Computed values

Nb<sub>3</sub>SeBr<sub>7</sub> [P3m1] by r2SCAN+rVV10 -> heat capacity at constant volume (50 K) 88 J/(mol K), heat capacity at constant volume (100 K) 180 J/(mol K), heat capacity at constant volume (200 K) 242 J/(mol K), heat capacity at constant volume (298 K) 258 J/(mol K), heat capacity at constant volume (600 K) 271 J/(mol K), heat capacity at constant volume (1000 K) 273 J/(mol K)
Eu<sub>2</sub>IrH<sub>6</sub> [Fm-3m] by r²SCAN -> formation energy relative to the convex hull 6 meV atom⁻¹, atomisation energy per atom 3.50 eV atom⁻¹, D(E<sub>F</sub>) 0.17 per eV per atom, bare linear specific-heat coefficient γ<sub>b</sub> 3.51 mJ/(mol K²), volumetric mass density 7.84 g cm⁻³, spin-orbit-corrected formation energy per atom -0.661 eV atom⁻¹
ZrTiZnIn [P4mm] by r²SCAN -> formation energy relative to the convex hull 57 meV atom⁻¹, atomisation energy per atom 3.85 eV atom⁻¹, D(E<sub>F</sub>) 0.54 per eV per atom, bare linear specific-heat coefficient γ<sub>b</sub> 5.12 mJ/(mol K²), volumetric mass density 7.06 g cm⁻³
NiZrHfSi3 [Amm2] by PBEsol+DMFT -> linear specific heat coefficient γ 9.972 mJ/(mol K²)
SmIr4B4 [P42/n] by r²SCAN (remark: 4f levels left out) -> formation energy relative to the convex hull 0.0 meV atom⁻¹, D(E<sub>F</sub>) 0.25 per eV per atom, bare linear specific-heat coefficient γ<sub>b</sub> 5.31 mJ/(mol K²), volumetric mass density 13.83 g cm⁻³, spin-orbit-corrected formation energy per atom -0.618 eV atom⁻¹
Li3U2HfS6 [C2/m] by r²SCAN -> formation energy relative to the convex hull 57 meV atom⁻¹, atomisation energy per atom 5.02 eV atom⁻¹, D(E<sub>F</sub>) 0.25 per eV per atom, bare linear specific-heat coefficient γ<sub>b</sub> 7.0 mJ/(mol K²), volumetric mass density 6.05 g cm⁻³, spin-orbit-corrected formation energy per atom -1.694 eV atom⁻¹
Mg<sub>2</sub>Pd<sub>2</sub>Si<sub>3</sub> [C2/m] by r²SCAN -> formation energy relative to the convex hull 108 meV atom⁻¹, atomisation energy per atom 4.04 eV atom⁻¹, D(E<sub>F</sub>) 0.28 per eV per atom, bare linear specific-heat coefficient γ<sub>b</sub> 4.62 mJ/(mol K²), volumetric mass density 5.17 g cm⁻³
YSc<sub>2</sub>Ga<sub>2</sub> [P4/mbm] by r²SCAN -> formation energy relative to the convex hull 120 meV atom⁻¹, atomisation energy per atom 4.11 eV atom⁻¹, D(E<sub>F</sub>) 0.43 per eV per atom, bare linear specific-heat coefficient γ<sub>b</sub> 5.00 mJ/(mol K²), volumetric mass density 4.80 g cm⁻³
Sc<sub>3</sub>Zn<sub>2</sub>In<sub>4</sub> [C2/m] by r²SCAN -> formation energy relative to the convex hull 52 meV atom⁻¹, atomisation energy per atom 3.16 eV atom⁻¹, D(E<sub>F</sub>) 0.48 per eV per atom, bare linear specific-heat coefficient γ<sub>b</sub> 10.26 mJ/(mol K²), volumetric mass density 6.45 g cm⁻³
Ru3Pd3Al5Sn [Cmm2], +0.5% biaxial strain in the (001) plane by PBEsol+DMFT -> linear specific heat coefficient γ 6.12 mJ/(mol K²)
Au<sub>4</sub>Al with 5/16 substitution of Au atoms by Cu and 2/4 substitution of Al atoms by Zn by r²SCAN -> volume change vs. the unreacted elements -0.44 %, enthalpy of formation -0.1577 eV/atom, energy above competing phases 0.0094 eV/atom
Cu<sub>3</sub>AsS<sub>4</sub> [Pmn2<sub>1</sub>] by r²SCAN -> entropy of lattice vibrations at 50 K 27.2 J/(mol K), entropy of lattice vibrations at 100 K 81.6 J/(mol K), entropy of lattice vibrations at 200 K 178.4 J/(mol K), entropy of lattice vibrations at 298 K 248.0 J/(mol K), entropy of lattice vibrations at 600 K 380.8 J/(mol K), entropy of lattice vibrations at 1000 K 480.8 J/(mol K); vs lab value: standard entropy 258 J/(mol K) (298.15 K, evaluated compilation)
Pd<sub>2</sub>SO [Fmmm] by r²SCAN -> average linear thermal expansion coefficient at 300 K 5.259 10⁻⁶/K, Grüneisen coefficient at a temperature of 300 K 0.852, isobaric heat capacity at 300 K 85.00 J/(mol K), 298.15 K entropy 100.68 J/(mol K)
Sr3Mg7Pt4 [C2/m] by r²SCAN -> formation energy relative to the convex hull 34 meV atom⁻¹, atomisation energy per atom 3.53 eV atom⁻¹, D(E<sub>F</sub>) 0.43 per eV per atom, bare linear specific-heat coefficient γ<sub>b</sub> 14.0 mJ/(mol K²), volumetric mass density 6.30 g cm⁻³, spin-orbit-corrected formation energy per atom -0.641 eV atom⁻¹
Sc<sub>2</sub>AgAl<sub>3</sub> [Fmmm] by r²SCAN -> formation energy relative to the convex hull 28 meV atom⁻¹, atomisation energy per atom 4.06 eV atom⁻¹, D(E<sub>F</sub>) 0.60 per eV per atom, bare linear specific-heat coefficient γ<sub>b</sub> 8.46 mJ/(mol K²), volumetric mass density 4.16 g cm⁻³
Cs<sub>4</sub>Ag<sub>3</sub>CaF<sub>12</sub> [Im-3m] by r²SCAN -> formation energy relative to the convex hull 30 meV atom⁻¹, atomisation energy per atom 3.67 eV atom⁻¹, D(E<sub>F</sub>) 0.13 per eV per atom, bare linear specific-heat coefficient γ<sub>b</sub> 6.2 mJ/(mol K²), volumetric mass density 5.27 g cm⁻³
amorphous Mg70Cu30 by r²SCAN (remark: a learned potential made the glass) -> total DOS at the Fermi level 0.28 per eV per atom, noninteracting Sommerfeld coefficient 0.78 ×10⁻⁴ k_B/K per atom
L12 Ni<sub>3</sub>In, uniaxial strain ε = -2.4% along [001] by PBEsol+DMFT -> linear specific heat coefficient γ 26.008 mJ/(mol K²); vs lab value: Ni3In (P63/mmc): Sommerfeld coefficient 51.6 mJ/(mol K²) (with the phonons' share taken from Ni₃Sn, at a low temperature, from the heat capacity, on a sintered polycrystal)
VCuAl [P4/nmm] by r²SCAN -> formation energy relative to the convex hull 51 meV atom⁻¹, atomisation energy per atom 4.27 eV atom⁻¹, D(E<sub>F</sub>) 0.50 per eV per atom, bare linear specific-heat coefficient γ<sub>b</sub> 3.54 mJ/(mol K²), volumetric mass density 5.92 g cm⁻³
Nb6PdGa [Pm-3] by PBEsol+DMFT -> linear specific heat coefficient γ 38.640 mJ/(mol K²)
SrPtSn [Pnma] by r2SCAN+rVV10, harmonic, at constant volume -> C<sub>v</sub> (r2SCAN, harmonic, T = 298 K) 72.9 J/(mol K)
Ti<sub>5</sub>Co<sub>4</sub>Ag [P4/mmm], uniaxial strain ε = +1% along [110] by PBEsol+DMFT -> linear specific heat coefficient γ 49.88 mJ/(mol K²)
SrNiP<sub>2</sub>O<sub>7</sub> [P2<sub>1</sub>/c] by r2SCAN+U -> entropy of lattice vibrations at 50 K 12 J/(mol K), entropy of lattice vibrations at 100 K 50 J/(mol K), entropy of lattice vibrations at 200 K 125 J/(mol K), entropy of lattice vibrations at 298 K 190 J/(mol K), entropy of lattice vibrations at 600 K 339 J/(mol K), entropy of lattice vibrations at 1000 K 466 J/(mol K)
Li<sub>3</sub>TaO<sub>4</sub> [P2/c] by r²SCAN -> entropy of lattice vibrations at 50 K 6.4 J/(mol K), entropy of lattice vibrations at 100 K 26.4 J/(mol K), entropy of lattice vibrations at 200 K 83.2 J/(mol K), entropy of lattice vibrations at 298 K 136.0 J/(mol K), entropy of lattice vibrations at 600 K 255.2 J/(mol K), entropy of lattice vibrations at 1000 K 352.0 J/(mol K)
Ba<sub>2</sub>Zn<sub>5</sub>Ge [Cmcm] by r²SCAN -> formation energy relative to the convex hull 106 meV atom⁻¹, atomisation energy per atom 2.20 eV atom⁻¹, D(E<sub>F</sub>) 0.57 per eV per atom, bare linear specific-heat coefficient γ<sub>b</sub> 10.80 mJ/(mol K²), volumetric mass density 5.94 g cm⁻³
Ca2Au3Al2 [Cmcm] by r²SCAN -> formation energy relative to the convex hull 0.0 meV atom⁻¹, atomisation energy per atom 3.84 eV atom⁻¹, D(E<sub>F</sub>) 0.36 per eV per atom, bare linear specific-heat coefficient γ<sub>b</sub> 5.95 mJ/(mol K²), volumetric mass density 8.06 g cm⁻³, spin-orbit-corrected formation energy per atom -0.775 eV atom⁻¹
Cr<sub>23</sub>C<sub>6</sub> [Fm-3m] by r²SCAN -> formation energy relative to the convex hull 95 meV atom⁻¹, atomisation energy per atom 4.25 eV atom⁻¹, D(E<sub>F</sub>) 0.51 per eV per atom, bare linear specific-heat coefficient γ<sub>b</sub> 34.8 mJ/(mol K²), volumetric mass density 6.85 g cm⁻³; vs lab value: cohesive energy 5.02 eV per atom (cubic, atomization energy from thermochemical data at 298 K), density 6.99 g/cm³ (cubic, theoretical (fully dense))
Ti<sub>3</sub>Se<sub>4</sub> [C2/m], under uniaxial strain of +1.5% in the [001] direction, other dimensions fixed by PBEsol+DMFT -> linear specific heat coefficient γ 24.108 mJ/(mol K²)
rock-salt InN by GGA-PBEsol -> average linear thermal expansion coefficient at 300 K 11.28 10⁻⁶/K, Grüneisen coefficient at a temperature of 300 K 2.150, isobaric heat capacity at 300 K 43.48 J/(mol K), 298.15 K entropy 48.26 J/(mol K); vs lab value: InN (P63mc): heat capacity 9.96 cal/(mol K) (298.15 K); InN (hexagonal, P63mc): standard entropy 43.5 J/(mol K) (298 K); InN (wurtzite, P63mc): linear thermal expansion coefficient 3.8 10⁻⁶/K (298 K)
amorphous Fe39Co31B20Cr10 by r²SCAN (remark: a learned potential made the glass) -> phonon entropy S<sub>ph</sub> (T = 300 K) 3.03 k_B per atom, energy of zero-point motion 48.3 meV atom⁻¹
InGa<sub>2</sub>Ge<sub>2</sub> [I4/mmm] by r²SCAN -> formation energy relative to the convex hull 141 meV atom⁻¹, atomisation energy per atom 3.03 eV atom⁻¹, D(E<sub>F</sub>) 0.31 per eV per atom, bare linear specific-heat coefficient γ<sub>b</sub> 3.70 mJ/(mol K²), volumetric mass density 6.21 g cm⁻³
MoN<sub>2</sub> [P-6m2] by r²SCAN -> entropy of lattice vibrations at 50 K 0.6 J/(mol K), entropy of lattice vibrations at 100 K 3.6 J/(mol K), entropy of lattice vibrations at 200 K 16.2 J/(mol K), entropy of lattice vibrations at 298 K 30.9 J/(mol K), entropy of lattice vibrations at 600 K 69.6 J/(mol K), entropy of lattice vibrations at 1000 K 104.1 J/(mol K)